Computed values

hybrid DFT (HSE06) run on LiO₆TaTe [R3, No. 146] finished: computed smallest valence-to-conduction band separation at the same k-point = 4.61 eV, computed E_g (with SOC) = 4.30 eV, computed smallest same-k valence-to-conduction gap with SOC = 4.62 eV
hybrid DFT (HSE06) run on Ga₂Se₃Sn [P3m1, No. 156] finished: computed smallest valence-to-conduction band separation at the same k-point = 1.58 eV, computed E_g (with SOC) = 1.43 eV
hybrid DFT (HSE06) run on NiPtO4 [Cmmm] finished: computed smallest valence-to-conduction band separation at the same k-point = 0.66 eV
DFT (r2SCAN) run on Ag₄F₇Rh [F-43m, No. 216] finished: computed smallest valence-to-conduction band separation at the same k-point = 0.70 eV
hybrid DFT (HSE06) run on C₄K₂N₄Pd [P2₁/c, No. 14] finished: computed smallest valence-to-conduction band separation at the same k-point = 5.47 eV, computed E_g (with SOC) = 5.43 eV
hybrid DFT (HSE06) run on Br₈Cs₃GeTl₃ [R-3m, No. 166] finished: computed smallest valence-to-conduction band separation at the same k-point = 3.80 eV, computed E_g (with SOC) = 3.62 eV, computed smallest same-k valence-to-conduction gap with SOC = 3.65 eV
r2SCAN+rVV10 run on Fr2Pt3Te4 [Fmmm] finished: computed smallest valence-to-conduction band separation at the same k-point = 1.36 eV, computed E_g (with SOC) = 1.16 eV, computed smallest same-k valence-to-conduction gap with SOC = 1.31 eV
DFT (r2SCAN) run on LiAuCm₄O₈ [Cmmm, No. 65] finished: computed smallest valence-to-conduction band separation at the same k-point = 1.66 eV
hybrid DFT (HSE06) run on Mn₈O₂₁ [P-1, No. 2] finished: computed smallest valence-to-conduction band separation at the same k-point = 1.53 eV
hybrid DFT (HSE06) run on AuI [P4₂/ncm, No. 138] finished: computed smallest valence-to-conduction band separation at the same k-point = 3.64 eV
hybrid DFT (HSE06) run on Cd₂F₇Rb₃ [I4/mmm, No. 139] finished: computed smallest valence-to-conduction band separation at the same k-point = 6.81 eV, computed E_g (with SOC) = 5.61 eV
hybrid DFT (HSE06) run on Gd₃NSe₃ [Pnma, No. 62] finished: computed smallest valence-to-conduction band separation at the same k-point = 1.86 eV
hybrid DFT (HSE06) run on AgPSe2 [P212121] finished: computed smallest valence-to-conduction band separation at the same k-point = 2.25 eV, computed E_g (with SOC) = 1.87 eV
hybrid DFT (HSE06) run on Br₄RaRb₂ [I-42d, No. 122] finished: computed smallest valence-to-conduction band separation at the same k-point = 5.41 eV, computed E_g (with SOC) = 5.24 eV, computed smallest same-k valence-to-conduction gap with SOC = 5.24 eV
hybrid DFT (HSE06) run on AlNaP₂S₆ [Fdd2, No. 43] finished: computed smallest valence-to-conduction band separation at the same k-point = 3.77 eV
hybrid DFT (HSE06) run on Mo₂O₆W [P4₂/mnm, No. 136] finished: computed smallest valence-to-conduction band separation at the same k-point = 0.51 eV
hybrid DFT (HSE06) run on Cl₇Tl₃V [Cm, No. 8] finished: computed smallest valence-to-conduction band separation at the same k-point = 1.33 eV
hybrid DFT (HSE06) run on BiBr₈NaSn₂ [P2/m, No. 10] finished: computed smallest valence-to-conduction band separation at the same k-point = 2.76 eV, computed E_g (with SOC) = 1.73 eV, computed smallest same-k valence-to-conduction gap with SOC = 1.99 eV
DFT (r2SCAN) run on CuF₈Li₅ [R-3m, No. 166] finished: computed smallest valence-to-conduction band separation at the same k-point = 1.98 eV
GW (G₀W₀@r2SCAN) run on pre-perovskite O₃PbTi [I4/m, No. 87] finished: computed smallest valence-to-conduction band separation at the same k-point = 4.08 eV, Z factor at the valence band edge = 0.77, Z(CBM) = 0.75, computed E_g (with SOC) = 4.05 eV, computed smallest same-k valence-to-conduction gap with SOC = 4.05 eV
hybrid DFT (HSE06) run on CsI₄InRb₂ [P2/m, No. 10] finished: computed smallest valence-to-conduction band separation at the same k-point = 3.75 eV, computed E_g (with SOC) = 3.60 eV, computed smallest same-k valence-to-conduction gap with SOC = 3.64 eV
hybrid DFT (HSE06) run on CaMoO₆Sr₂ [Fm-3m, No. 225] finished: computed smallest valence-to-conduction band separation at the same k-point = 3.49 eV, computed E_g (with SOC) = 3.41 eV [lab value: CaMoO6Sr2 (P21/c): band gap = 2.7 eV (powder, diffuse reflectance)]
hybrid DFT (HSE06) run on CsLuP₂S₆ [P-1, No. 2] finished: computed smallest valence-to-conduction band separation at the same k-point = 3.62 eV, computed E_g (with SOC) = 3.47 eV
GW (G₀W₀@r2SCAN) run on Ga₂SeTe₂ [Cc, No. 9] finished: computed smallest valence-to-conduction band separation at the same k-point = 2.24 eV, Z factor at the valence band edge = 0.76, Z(CBM) = 0.78, computed E_g (with SOC) = 2.06 eV, computed smallest same-k valence-to-conduction gap with SOC = 2.06 eV [lab value: Ga2SeTe2 (defect zincblende with ordered vacancy planes, F-43m): band gap = 1.22 eV (optical transmission and reflectance)]